Q: What does r2SCAN+U give for AgCrP$_2$O$_7$ in P2$_1$/c?
A: The E above hull is 0.0 meV/atom and the D$_{calc}$ is 4.32 g/cc.

Task: estimate the DFT-r2SCAN result for Bi and Lu on each other's sites in Lu2BiO2 in I4/mmm (charge: 0).
Answer: energy required to interchange two atoms on nearby lattice sites 7.60 eV

Q: What does r2SCAN with spin–orbit coupling give for free holes in BaLa$_2$Se$_4$ in I$\bar{4}$2d?
A: The Seebeck coefficient at 300 K and a carrier concentration of 1e+18 cm⁻³ is 531 uV/K, the Seebeck coefficient at 300 K and a carrier concentration of 1e+19 cm⁻³ is 340 uV/K, the Seebeck coefficient at 300 K and a carrier concentration of 1e+20 cm⁻³ is 191 uV/K and the Seebeck coefficient at 300 K and a carrier concentration of 1e+21 cm⁻³ is 86 uV/K.

Q: What does DFT-HSE06 give for a H interstitial defect in beta-MgMoO$_4$?
A: The (0/+) CTL above the VBM is 3.49 eV, the (0/+) CTL below the CBM is 1.71 eV, the (-/0) CTL above the VBM is 5.13 eV and the (-/0) CTL below the CBM is 0.06 eV.

Q: What does DFT-HSE06 give for SrTa2O6 in P-31m (+2.4% biaxial strain in the (10-10) plane, other dimensions held)?
A: The calculated smallest direct gap is 5.979 eV, the energy relative to the unstrained structure is 10.47 meV/atom and the avg. in-plane stress (+ = tension) is 4.883 GPa.
In the lab, unstrained SrTa2O6 (orthorhombic, Pnma) shows a band gap of 4.4 eV.

Task: estimate the DFT-r2SCAN result for LaCdPS in R$\bar{3}$m (under +3.6% shear between [0001] and [1$\bar{1}$00]).
Answer: average nearest-neighbor distance 2.730 Å, shortest P–X distance (X in the first shell) 2.699 Å and longest P–neighbour distance in the first coordination sphere 2.747 Å

Q: What does r2SCAN+U and HSE06 give for NiCo$_4$VS$_8$ in R3m?
A: The highest LO frequency of the IR-active modes is 445 cm^-1.

Q: What does r2SCAN+rVV10 give for a film of LiI (100) on ScAuSn (100)?
A: The work per unit area to separate the interface into two free surfaces is 0.38 J/m2, the shortest distance across the interface is 2.76 Å and the interface dipole potential is -0.86 eV.

Q: What does r2SCAN with spin–orbit coupling give for Bi2GeS4 in R-3m (remark: The undoped crystal's own electrons and holes change the coefficient by 10 μV/K or more up to 10¹⁸ per cm³ at 600 K and up to 10¹⁹ at 900 K, and the second set's often at heavier doping and lower temperature too. Those values hang on the gap, and on giving electrons and holes the same relaxation time. r2SCAN usually makes a gap too narrow. HSE06 gives these bands a gap of 0.73 eV)?
A: The Seebeck coefficient at zero doping and T = 300 K is -118 uV/K.

Task: estimate the HSE12s result for the (100) surface of TiNbSi4 in C2/m (13.6 Å film).
Answer: calculated energy gap 0.00 eV

Task: estimate the r2SCAN+rVV10 result for cubic Rb$_2$Te.
Answer: one-dimensional rms displacement of Rb atoms at 298 K 0.184 Å and one-dimensional rms displacement of Te atoms at 298 K 0.167 Å

Task: estimate the r2SCAN+D3(BJ) result for SiSSe in Ima2.
Answer: lowest optical phonon frequency at Γ (imaginary shown as negative) 63.94 cm^-1

Q: What does DFT-r2SCAN give for Cu$_5$(SeO$_3$)$_4$Cl$_2$ in P2$_1$/c?
A: The volume is 15.0 A^3/atom.
Experiment gives it a volume of 14.88 Å³/atom (293 K, diffraction).

Task: estimate the PET-OMat-S (machine-learned potential) result for Au$_8$Mg$_3$ in C2/m (remark: without LO-TO splitting).
Answer: highest-frequency Γ mode without LO–TO splitting 246 cm^-1

Task: estimate the PBE0 result for the vacancy–H complex (V$_\text{O}$–H$_\text{i}$) in α-quartz SiO$_2$ in P3$_2$21.
Answer: (-/+) CTL above the VBM 5.58 eV

Task: estimate the r2SCAN+rVV10 result for C$_{12}$H$_{12}$CuN$_2$O$_8$ in P$\bar{1}$.
Answer: magnetization M 0.03 μ_B/atom

Task: estimate the DFT-r2SCAN result for La2PdZn3Ga4 in P-4m2.
Answer: unscreened Drude plasma frequency ħω_p 4.63 eV, minimum unscreened plasma energy over polarizations 4.21 eV, energy of the lowest plasmon mode 13.18 eV, plasmonic quality factor −ε$_1$/ε$_2$ at 633 nm 0.27, solar absorptivity of the opaque material 38 % and visible light transmission (VLT) through a 10 nm film 23 %

Q: What does DFT-r2SCAN give for Sc$_2$Mg in Cmcm?
A: The volume magnetization μ$_{0M}$ is 0.17 T and the electron spin polarisation at ε$_F$ is -9 %.

Q: What does DFT-r2SCAN give for Fr$_2$AmF$_7$ in C2/c?
A: The magnetization M is 0.40 μ_B/atom.

Task: estimate the DFT-r2SCAN result for Ba2MgIn4Sn3 in P-4m2.
Answer: Drude plasma frequency 4.12 eV, Fermi velocity v$_F$ (rms) 7.93 ×10⁵ m/s, product of resistivity and mean free path 24.7 ×10⁻¹⁶ Ω m², lowest plasma frequency ω$_p$ 1.23 eV, maximum plasma frequency 4.97 eV and ρλ product along the best axis 17.3 ×10⁻¹⁶ Ω m²

Task: estimate the DFT-r2SCAN result for Nb$_3$MoGa$_2$C$_2$ in P3m1.
Answer: Drude plasma frequency 4.14 eV, Fermi velocity v$_F$ (rms) 4.77 ×10⁵ m/s, product of resistivity and mean free path 15.5 ×10⁻¹⁶ Ω m², lowest plasma frequency ω$_p$ 1.85 eV, maximum plasma frequency 4.90 eV and ρλ product along the best axis 11.4 ×10⁻¹⁶ Ω m²

Task: estimate the r2SCAN's bands fitted to HSE06's (with spin-orbit coupling) result for ScSbTe$_3$ in C2/c (temperature: 600, bands: hse06, carriers: holes, doping: 19).
Answer: E$_g$ used (HSE06+SOC) 0.84 eV

Q: What does rVV10 give for FeV$_2$TeSe$_5$ in Cm?
A: The D(E) averaged from about 0.2 eV below to about 0.2 eV above E$_F$ is 0.461 states/eV per atom, the spin polarization ratio near the Fermi energy is -32.54 % and the largest local magnetic moment (spin contribution) is 2.310 μ_B.

Task: estimate the DFT-r2SCAN result for Ho3Tl5 in Cmcm.
Answer: product of resistivity and electron mean free path along the least favourable axis 24.6 ×10⁻¹⁶ Ω m²

Task: estimate the r2SCAN+rVV10 result for Cu$_3$Au (111) deposited on TaSi$_2$ (0001) (C40 structure).
Answer: reversible work per unit area to separate the interface into two free surfaces 3.31 J/m2, work of adhesion W$_{ad}$ (at most 2γ_metal) 3.26 J/m2, θ$_c$ 0 deg and film–substrate separation 1.98 Å

Task: estimate the DFT-HSE06 result for the La–F complex (La$_\text{Ca}$–F$_\text{i}$) in cubic CaF$_2$ (remark: the host may rearrange around La_Ca–F_i(-2); shallow levels aren't counted).
Answer: lowest stable net charge -2 e

Q: What does r2SCAN+rVV10 give for Ta$_2$PtSe$_2$S$_4$ in C2/m?
A: The elastic modulus c$_{11}$ is 41.1 GPa, the elastic modulus c$_{12}$ is 10.8 GPa, the elastic modulus c$_{13}$ is 15.9 GPa, the elastic modulus c$_{22}$ is 187 GPa, the elastic modulus c$_{23}$ is 31.0 GPa and the elastic modulus c$_{33}$ is 175 GPa.

Task: estimate the DFT-r2SCAN result for MgZnBeO$_3$ in P1.
Answer: magnetization M 0.00 μ_B/atom

Q: What does DFT-r2SCAN give for Sn3W(PO4)6 in R3?
A: The max. EO coefficient r$_{ij}$ is 1.88 pm/V, the (n³r)_max is 9.55 pm/V and the highest n³r normalized by the relative permittivity in the field direction is 1.26 pm/V.

Task: estimate the LDA (VWN) result for CaAg$_3$B in P$\bar{6}$m2 (at the lattice parameters of CaPt$_3$B).
Answer: D(E) averaged from about 0.2 eV below to about 0.2 eV above E$_F$ 0.418 states/eV per atom

Q: What does r2SCAN+rVV10 give for Zn5(CN2)4(OH)F in Imm2?
A: The volume is 12.7 A^3/atom.

Q: What does r2SCAN with spin–orbit coupling give for RbEuSb in P4/nmm?
A: The Eu orbital magnetic moment (spin quantization axis along c) is -0.077 μ_B.